When YbPtIn4 [Cmcm, #63] is calculated with DFT (r2SCAN) (remark: metallic, and in good metals electrons carry most of the heat), the K/μ is 2.48, the longitudinal elastic wave velocity (vl) is 3.35 km s⁻¹, the shear-wave speed cs is 1.72 km s⁻¹, the average elastic wave velocity vm is 1.92 km s⁻¹, the Debye temperature θD is 201 K and the κ_min is 0.46 W/(m K). When NbNiGe [I4/mmm, #139] is calculated with r2SCAN+rVV10, the average volume per atom is 14.1 Å3/atom. When an As-on-Al antisite defect (As_Al) in InAl3As4 [P-43m, #215] (at the chemical potential limit most favorable to the defect) is calculated with r2SCAN with HSE06 band edges, the E_f(q = +2, EF = E_VBM) is 0.02 eV, the E_f(q = +1, EF = E_VBM) is 0.52 eV, the E_f(q = 0, EF = E_VBM) is 1.47 eV, the E_f(q = -1, EF = E_VBM) is 3.51 eV and the E_f(q = -2, EF = E_VBM) is 5.67 eV. When YIn2Al [P4/mmm, #123] is calculated with DFT-PBEsol, the Voigt–Reuss–Hill shear modulus is 37.97 GPa, the VRH-averaged elastic modulus E is 95.86 GPa, the C11 is 115.8 GPa, the C12 is 40.00 GPa, the C13 is 44.90 GPa and the C33 is 113.5 GPa. When a F-on-S substitution (F_S) in velikite (Cu2HgSnS4) is calculated with r2SCAN with HSE06 band edges (remark: further charges may be stable), the (−1/+1) level relative to the valence band maximum is 0.68 eV and the (−1/+1) level's depth below the conduction band minimum is 0.01 eV. When LaMnInTe3 [Cmcm, #63] is calculated with DFT (r2SCAN), the magnetic transition temperature (MFA) is 140 K and the Curie–Weiss temperature is -193 K. We ran r2SCAN+D3(BJ) on C2Cl4N3P [Cmcm, #63] and found that its harmonic mean of the directional hole effective masses is 1.806 m_e. When RaH2SiP4O14 [P-1] is calculated with r2SCAN shifted to the HSE06 gap, the refractive index in the long-wavelength limit is 1.60, the electronic dielectric constant is 2.57, the refractive index at a wavelength of 589 nm is 1.61, the optical anisotropy Δn in the long-wavelength limit is 0.038, the Δn(589 nm) is 0.039 and the Abbe number Vd is 89. When LaY3S6 [P21/m] (at 300 K) is calculated with DFT (r2SCAN), the median heat-carrier MFP is 37 nm, the median speed of heat-carrying phonons is 2.6 km s⁻¹ and the median relaxation time τ of the heat carriers is 14 ps. When GdAlCl6 [C2, #5] is calculated with hybrid DFT (HSE06), the calculated VBM–CBM gap is 5.58 eV. We ran PET-OMat-S (machine-learned potential) on Ti4Fe [I4/m] (at 12 GPa) and found that its softest optical mode frequency at q = 0 (negative if unstable) is 81.38 cm-1. We ran r2SCAN+rVV10 on P-3m1 PtTe2(0001) on C2/c NdNbO4(010) (remark: this method failed a lab check: work of separation) and found that its work of separation is 0.408 J/m2. When Ba3MgSb2O9 [P-3m1, #164] is calculated with DFT (r2SCAN), the hull distance is 7 meV per atom, the atomization energy per atom is 5.09 eV per atom, the density is 6.68 g cm⁻³ and the SOC-corrected formation energy is -2.521 eV per atom. When TaFe2Ir [P4/mmm, #123] is calculated with DFT (r2SCAN), the reflectance (λ = 450 nm) is 55 %, the reflectance (λ = 550 nm) is 57 %, the reflectance (λ = 633 nm) is 58 % and the reflectance (λ = 650 nm) is 59 %. When SrPt4As6 [C2/c, #15] is calculated with DFT (r2SCAN), the ωLO,max is 269 cm-1. When NaAlH4 [I41/a] is calculated with hybrid DFT (HSE06), the calculated VBM–CBM gap is 5.81 eV. When MnNb4S8 (10-10) [P63/mmc, #194] (half a plane of Nb termination above 2 S) is calculated with DFT (r2SCAN), the surface energy γ is 1.18 J/m2. We ran DFT (r2SCAN) on Fe2Rh3Ir5 [C2/m, #12] and found that its density of states at the Fermi energy is 0.82 per eV per atom. When CaLaPdGa [F-43m] is calculated with hybrid DFT (HSE06), the softest optical mode frequency at q = 0 (negative if unstable) is 44.89 cm-1. When C12H14N2O2S2 [P-1] is calculated with r2SCAN+rVV10, the electron density-of-states effective mass is 12 m_e, the Nc at 300 K is 1e+21 cm⁻³, the E_CB2 − E_CB1 is 0.00 eV, the hole effective mass mh* is 6.9 m_e, the hole density-of-states effective mass is 8.1 m_e and the effective density of states in the valence band at 300 K is 5.8e+20 cm⁻³. When VRu3 [P63/mmc] is calculated with MACE-MPA-0 (machine-learned potential), the ΔEf is -0.13 eV per atom. We ran DFT-PBEsol on Ag2NiAl3 [P4/mmm, #123] (with the lattice vectors of Rh2NiAl3) and found that its ρ(300 K) is 5.5 μΩ·cm. When holes in elpasolite Cs2NaYBr6 [Fm-3m] is calculated with HSE06 + SOC, the 600 K Seebeck coefficient when doped to 1e+18 carriers per cubic centimeter is 743 μV/K, the 600 K Seebeck coefficient when doped to 1e+19 carriers per cubic centimeter is 545 μV/K, the 600 K Seebeck coefficient when doped to 1e+20 carriers per cubic centimeter is 348 μV/K and the 600 K Seebeck coefficient when doped to 1e+21 carriers per cubic centimeter is 160 μV/K. We ran DFT-PBEsol on VNi2Al [Fm-3m] and found that its average volume per atom is 11.8 Å3/atom. We ran r2SCAN+rVV10 with HSE06 band edges on a Te-on-Hg antisite defect (Te_Hg) in HgZn3Te4 [Pmn21, #31] (at the chemical potential limit most favorable to the defect) (remark: further charges may be stable) and found that its E_f(q = +2, EF = E_VBM) is 1.23 eV, its E_f(q = +1, EF = E_VBM) is 1.25 eV, its E_f(q = 0, EF = E_VBM) is 1.48 eV, its E_f(q = -1, EF = E_VBM) is 2.70 eV and its E_f(q = -2, EF = E_VBM) is 3.81 eV. When YRh2Au [P4/mmm, #123] is calculated with DFT (r2SCAN), the Vzz(Y) is 0.53 ×10²¹ V/m², the Y-site field-gradient asymmetry parameter is 0.00, the Vzz(Rh) is -5.05 ×10²¹ V/m² and the Rh-site field-gradient asymmetry parameter is 0.18. Measurements on HfSiO4 (amorphous) find a band gap of 6.0 eV. We ran evGW@r2SCAN on HfSiO4 [P-421m, #113] and found that its calculated VBM–CBM gap is 5.81 eV. We ran r2SCAN+D3(BJ) on YHBrI [P63mc, #186] (-2% strain applied along the [0001] axis) and found that its softest optical mode frequency at q = 0 (negative if unstable) is 20.12 cm-1. We ran r2SCAN+rVV10 on Cs2HfI4Br2 [P42/mnm, #136] and found that its rigidity modulus is 7 GPa and its E is 19 GPa. We ran hybrid DFT (HSE06) on BeCdPb2P4 [I-4, #82] (with the lattice vectors of BeCdSn2P4) and found that its calculated VBM–CBM gap is 0.61 eV. When the (110) surface of Mg3Ti2Al18 [Fd-3m] (ending in 1.5 Al (out of 5 Al) over half a plane of MgTi, 2 Al, 3.5 Al (out of 5 Al) and Mg2TiAl4) is calculated with DFT (r2SCAN), the E_vac − EF is 4.26 eV. Experiment gives Pb5Ge3O11 (P3) a C11 of 67.8 GPa (298 K, ultrasonic pulse superposition), a C12 of 25.7 GPa (298 K, ultrasonic), a C13 of 17.9 GPa (298 K, ultrasonic pulse superposition), a C33 of 94.2 GPa (298 K, ultrasonic) and a C44 of 22.3 GPa (298 K, ultrasonic). When Pb5Ge3O11 [P3] is calculated with DFT (r2SCAN), the C11 is 68.2 GPa, the C12 is 25.5 GPa, the C13 is 16.2 GPa, the C33 is 85.7 GPa, the C44 is 20.3 GPa and the C14 is 0.0 GPa.